With r2SCAN, we obtain for cubic calcium zirconium hexafluoride (Fm-3m) a hull distance of 38 meV/atom, a cohesive energy of the solid of 5.74 eV per atom and a density ρ of 2.62 g/cm^3.
With r2SCAN, we obtain for ZnGa4Al4 (I4/mmm) a PDOS(EF) of zinc 3d orbitals per eV per atom of Zn of 0.016, a PDOS(EF) of gallium 4s orbitals per eV per atom of Ga of 0.13, a PDOS(EF) of gallium 4p orbitals per eV per atom of Ga of 0.25 and a PDOS(EF) of aluminum 3p orbitals per eV per atom of Al of 0.22.
With RPA@r2SCAN, we obtain for HfPtSSe3 (P3m1) a formation energy per atom of -1.03 eV per atom.
Calculations on ZnMnTeSe (R3m) with r2SCAN+rVV10 yield a linear pressure coefficient of Eg of -38.8 meV/GPa, a calculated V(dE_g/dV) of 2.05 eV, a calculated rate of change of the minimum vertical gap with the natural logarithm of volume of 1.41 eV, a volume scaling exponent of the magnetic moment of 0.17 and a bulk modulus under hydrostatic loading of 52.9 GPa.
With r2SCAN, we obtain for Hf3Co2 (Immm) a cell volume per atom of 17.0 Å³ per atom.
With r2SCAN, we obtain for HfZr5N4 (C2/m) an average Hf Bader charge of 2.11 e, an average Zr Bader charge of 1.17 e and an average N Bader charge of -1.98 e.
With r2SCAN + SOC, we obtain for Tl2TeOF4 (Cmcm) an energy separation of the spin-split valence bands of 0.00 meV, a VB spin-splitting coefficient α of 0.00 eV Å, a CB spin splitting of 0.00 meV and a CB spin-splitting coefficient α of 0.00 eV Å.
With anisotropic Eliashberg theory in r2SCAN, we obtain for Ti6N5 (C2/m) an anisotropic Eliashberg Tc with the r2SCAN functional (incl. SOC correction, if any) of 3.5 K.
With r2SCAN, we obtain for CuAlSeS (Cc) a hole mass 15° off the bc-plane normal of 0.45 mₑ, a hole effective mass along the b axis of 1.5 mₑ and a hole effective mass at 15 degrees from the crystallographic c direction of 2.8 mₑ.
Calculations on Mg3NiRu2Sn3 (P-62m) with r2SCAN yield a formation energy per atom of -0.14 eV per atom.
Calculations on electron carriers in SrP2 (P2_1/c) with r2SCAN + SOC (remark: The undoped crystal's own electrons and holes change the coefficient by 10 μV/K or more up to 10¹⁸ per cm³ at 900 K, and the second set's often at heavier doping and lower temperature too. Those values hang on the gap, and on giving electrons and holes the same relaxation time. r2SCAN usually makes a gap too narrow. HSE06 gives these bands a gap of 1.44 eV) yield a S at carrier concentration 1e+18 cm⁻³ and T = 900 K of -588 μV K⁻¹, a S at carrier concentration 1e+19 cm⁻³ and T = 900 K of -440 μV K⁻¹, a S at carrier concentration 1e+20 cm⁻³ and T = 900 K of -257 μV K⁻¹ and a S at carrier concentration 1e+21 cm⁻³ and T = 900 K of -122 μV K⁻¹.
With HSE06, we obtain for a F(N) center in Si36.36N18.18O45.45 glass (site average at EF = Ev, μ values from the F2 and N2 molecules) (remark: this method failed its lab check in oxides; a learned potential made the glass; HSE06 spreads holes too much in silica; a lower structure may be missing; the carrier often lies away from the defect) a formation energy E^f[X^q] at q = +1 of -1.38 eV and a formation energy E^f[X^q] at q = -1 of 4.15 eV.
Calculations on Au5Zn (C2/m) with r2SCAN yield an average Au Bader charge of -0.14 e and an average Zn Bader charge of 0.70 e.
Calculations on a dilute Mn solute in Ni3Rh3S8 (R-3m) with r2SCAN (remark: it replaces Ni) yield an enthalpy of solution at saturation of 0.04 eV, a ΔV of 3.4 Å³ per solute atom and an impurity moment μ_imp of 3.3 Bohr magnetons.
Calculations on B2 PdAl (under biaxial strain of -1.2% in the (001) plane) with HSE06 yield an electronic DOS in a window of about ±0.2 eV centered on the Fermi energy of 0.258 states/eV per atom and a mean carrier speed at the Fermi energy of 12.75 10⁵ m/s.
With r2SCAN, we obtain for Zr4Ti3 (P6_3/m) an average Zr Bader charge of -0.04 e and an average Ti Bader charge of 0.07 e.
Calculations on AgAuZn2 (Cm) with r2SCAN yield an unscreened Drude plasma frequency ħω_p of 8.28 eV, a minimum principal-axis bare plasma energy ħω_p,min of 7.64 eV, a LSPR quality factor −ε′/ε″ (λ = 633 nm) of 1.2, a percentage of solar radiation absorbed by an opaque slab of 22 %, a daylight transmittance of a 10 nm film of 27 % and a spectral width of the indefinite-permittivity range of 0.00 eV.
With an optimally tuned hybrid (PBE-based, with a spin-orbit correction), we obtain for BaY2S4 (Pnma) a calculated optimally tuned hybrid-functional separation between the lowest direct gap and the fundamental gap of 0.00 eV.
With r2SCAN, we obtain for Sr5Ge4 (Pnma) a PDOS(EF) of strontium 4d orbitals per eV per atom of Sr of 0.35, a PDOS(EF) of germanium 4s orbitals per eV per atom of Ge of 0.004 and a PDOS(EF) of germanium 4p orbitals per eV per atom of Ge of 0.64.
Calculations on BaPtCm2O5 (P4/mbm) with r2SCAN yield a hull distance of 0.0 meV/atom, a cohesive energy of the solid of 6.06 eV per atom, a density ρ of 11.23 g/cm^3, a total moment μ_tot of 0.00 μB per formula unit and a SOC-corrected formation energy of -2.769 eV per atom.
Calculations on MoP4O12 (C2/c) with r2SCAN+U shifted to the HSE06 gap yield a refractive index at 589 nm at 39° to the c axis of 1.73, an index of refraction along b at a wavelength of 589 nm of 1.75 and a real part of the refractive index at 589 nm with the electric field 11° off the a axis of 1.99.
Calculations on a Cu(i) center in alpha-cuprous tetrachloroaluminate (at the defect's most favorable μ limit) with r2SCAN with HSE06 band edges yield a defect formation energy of the +1 charge state for EF at the valence band edge of -0.21 eV, a defect formation energy of the 0 charge state for EF at the valence band edge of 2.74 eV and a defect formation energy of the -1 charge state for EF at the valence band edge of 5.33 eV.
With r2SCAN, we obtain for MnFeAlB2 (Amm2) a PDOS(EF) of manganese 3d orbitals per eV per atom of Mn of 0.46, a PDOS(EF) of iron 3d orbitals per eV per atom of Fe of 0.44, a PDOS(EF) of aluminum 3p orbitals per eV per atom of Al of 0.086 and a PDOS(EF) of boron 2p orbitals per eV per atom of B of 0.078.
With optB88-vdW, we obtain for YZr2N3 (P-3m1) an electronic DOS in a window of about ±0.2 eV centered on the Fermi energy of 0.280 states/eV per atom.
Calculations on the titanium disulfide–monolayer germanium monosulfide interface with r2SCAN+rVV10 with HSE06 band edges (remark: this method failed a lab check: a barrier's change between two contacts, against spectra) yield an n-SBH of 2.15 eV and a p-SBH of 0.249 eV.
With r2SCAN, we obtain for ZnTi4N3 (P63/mmc) a PDOS(EF) of zinc 3d orbitals per eV per atom of Zn of 0.034, a PDOS(EF) of titanium 3d orbitals per eV per atom of Ti of 0.90 and a PDOS(EF) of nitrogen 2p orbitals per eV per atom of N of 0.069.
With r2SCAN, we obtain for LaCu2P2 (P-3m1) a cell volume per atom of 18.4 Å³ per atom.
Calculations on W77Zr13B10 glass with r2SCAN (remark: a learned potential made the glass; this method failed its lab check) yield a total thermal conductivity (300 K) of 5.25 W/m·K, an electronic contribution to the thermal conductivity at 300 K of 4.71 W/m·K and a phonon contribution to the thermal conductivity at 300 K of 0.54 W/m·K.
With r2SCAN+rVV10, we obtain for La6As3TeSe2 (C2/m) a cell volume per atom of 29.7 Å³ per atom.
With r2SCAN+rVV10, we obtain for a (111)-oriented Pb3Si surface (P-4m2) a surface energy σ of 0.30 J/m².
With r2SCAN, we obtain for the Ir3Ta/hafnium oxide interface (remark: a learned potential made the glass; this method failed a lab check: effective work function on HfO₂) an effective metal work function of 4.394 eV.
With HSE06+D3(BJ), we obtain for SiP (P-3m1) a calculated energy gap of 1.02 eV. Experimentally, SiP (Cmc21) has a band gap of 1.71 eV.